r2SCAN+rVV10 predicts that TaC2O4 (#69) (remark: without LO-TO splitting) has a maximum zone-center phonon frequency (no LO-TO splitting) of 1847 cm-1.

HSE06 gives BeCO3 (#91) a calculated direct gap Eg^dir of 8.24 eV.

When SbSeI (Pnma) is measured, the band gap is 1.7 eV (powder, diffuse reflectance). HSE06 gives SbSeI (#62) a calculated band gap of 2.06 eV.

r2SCAN+rVV10 gives VSbO4 (#109) a largest atomic magnetic moment of 1.50 Bohr magnetons, a magnetization of 0.36 T and an energy of the lowest non-ferromagnetic order relative to the ferromagnetic state of 2 meV per magnetic atom.

r2SCAN predicts that EuPtSi2 (Cmcm) has a shear elastic modulus of 53 GPa and a modulus of elasticity of 137 GPa.

r2SCAN predicts that Li2SrZnN2 (#166) has a calculated direct gap Eg^dir of 1.76 eV.

PBE+D3(BJ) predicts that WSeTe (#187) ((0001) plane strained biaxially by +0.75%) (remark: without LO-TO splitting) has a maximum zone-center phonon frequency (no LO-TO splitting) of 290 cm-1.

PBEsol gives InAlN2 (#160) a lowest Γ-point phonon frequency excluding acoustic modes (imaginary reported as negative) of 63.06 cm-1, an orientation-averaged phonon thermal conductivity at 300 K of 53.41 W m-1 K-1, a phonon thermal conductivity perpendicular to the c-axis at 300 K of 67.79 W m-1 K-1 and an average lattice thermal conductivity of the isotopically pure crystal at 300 K of 53.71 W m-1 K-1.

r2SCAN gives NdAl3C3 (P63/mmc) an average volume per atom of 13.2 A^3/atom.

r2SCAN gives Si(CN2)2 (#224) a formation energy per atom of -0.21 eV per atom.

r2SCAN predicts that a neutral Ga-on-In antisite in InGa3N4 (P63mc) (48-atom cell, from the pure elements) has a formation enthalpy of -1.13 eV.

HSE06 gives NaBeF3 (#15) a calculated band gap of 9.63 eV.

In experiments on SiO2 (P42/mnm) at ambient pressure, the C44 is 258 GPa (single crystal, Brillouin scattering) and the Poisson's ratio is 0.217 (single crystal, Hill average of measured single-crystal constants). In experiments on SiO2 (stishovite (rutile structure), P42/mnm) at ambient pressure, the C13 is 203 GPa (298 K) and the C33 is 776 GPa (298 K). In experiments on SiO2 (stishovite, P42/mnm) at ambient pressure, the longitudinal speed of sound is 11.92 km/s (300 K) and the transverse speed of sound is 7.12 km/s (polycrystal, 298 K, ultrasonic interferometry). PBEsol predicts that stishovite (SiO2) (P42/mnm) (at 4 GPa) has an elastic tensor component C13 of 196.9 GPa, an elastic tensor component C33 of 737.3 GPa, an elastic tensor component C44 of 247.5 GPa, an isotropic Poisson ratio (VRH) of 0.220, a vL (polycrystal) of 11.83 km s⁻¹ and a speed of sound (shear waves, polycrystal) of 7.090 km s⁻¹.

PBE gives BaTi6S8 (#148) (spin-unpolarized) a crystal density of 3.67 g/cm3, a cohesive energy of the solid of 5.32 eV per atom and a Fermi-level density of states of 1.31 per eV per atom.

WC gives NiRuAl2 (#225) an average volume per atom of 12.6 A^3/atom.

r2SCAN+U predicts that Na3Ni3MnO8 (#12) has an average volume per atom of 10.4 A^3/atom.

Experimentally, K2AgP (Cmcm) has a volume of 28.14 Å³/atom (diffraction). r2SCAN+rVV10 gives K2AgP (#63) an average volume per atom of 27.4 A^3/atom.

PBE+D3(BJ) predicts that a free-standing 2D crystal of Ta2NiS5 (#63) (layer count 1) has a cleavage energy of 0.46 J/m2.

r2SCAN predicts that Hf9Ir3AlSi (#194) has a formation energy per atom of -0.65 eV per atom.

PBEsol gives RbWN2 (#227) a crystal density of 6.06 g/cm3 and a Fermi-level density of states of 0.43 per eV per atom.

r2SCAN+U predicts that Sr2FeCrO6 (C2/m) has a largest atomic magnetic moment of 3.95 Bohr magnetons, a magnetization of 0.41 T and an absolute spin polarisation at the Fermi level of 89 %.

As measured, ScBi (Fm-3m) has a = 5.954 Å (NaCl type, X-ray diffraction). PBEsol gives rock-salt ScBi (Fm-3m) a lattice parameter along the a axis of 5.943 Å, a crystal density of 8.034 g/cm3, a mean nearest-neighbour distance of 2.972 Å and a mean separation ⟨d⟩ between bismuth and its 6 closest neighbors of 2.972 Å.

PBEsol gives Lu5Re2C7 (#65) a full-QHA αV/3 at 300 K (PBEsol) of 6.3 ×10⁻⁶ K⁻¹ and a magnitude ratio of negative to positive mode contributions to the CTE at 300 K (PBEsol) of 0.0 %.

r2SCAN+U gives Ac2NiTcO6 (P21/c) a net magnetization of 0.00 μB per atom.

PBE+D3(BJ) gives a free-standing 2D crystal of Pd3P2S8 (#164) (thickness of 2 layers) a cleavage energy of 0.45 J/m2.

r2SCAN+rVV10 gives BaNiTe2 (#129) a largest atomic magnetic moment of 0.24 Bohr magnetons, a magnetization of 0.03 T, an absolute spin polarisation at the Fermi level of 21 % and an energy of the lowest non-ferromagnetic order relative to the ferromagnetic state of 4.6 meV per magnetic atom.

PBEsol gives MgCdTe2 (Cm) a calculated band gap of 1.43 eV.

r2SCANh gives NaLiBr2 (#123) (remark: doubtful: it includes the strain energy of another functional's geometry) an energy of mixing ΔE_mix (reference states: NaBr and LiBr, both in space group Fm-3m) of 24.03 meV per atom.

r2SCAN predicts that CsFeCoAs2 (#129) has a crystal density of 5.84 g/cm3, an energy above the lowest-energy combination of other phases of 47 meV per atom, a cohesive energy of the solid of 3.53 eV per atom and a Fermi-level density of states of 0.31 per eV per atom.

HSE06 gives LiMn2BO4 (I-42m) a calculated band gap of 4.09 eV.

Measurements on GaP (P63mc) find a band gap of 2.19 eV (nanostructure, film, 10 K, photoluminescence excitation). GW (G0W0@LDA) predicts that 2H-GaP has a calculated band gap of 1.95 eV.

the learned potential PET-OMATPES (at r2SCAN+U's structures) predicts that Ba3Mn2O8 (#166) has a ML-potential energy above hull E_hull (own composition excluded from the hull) of -58 meV per atom and a pressure predicted by a machine-learning interatomic potential for the DFT-relaxed cell of 0.3 GPa.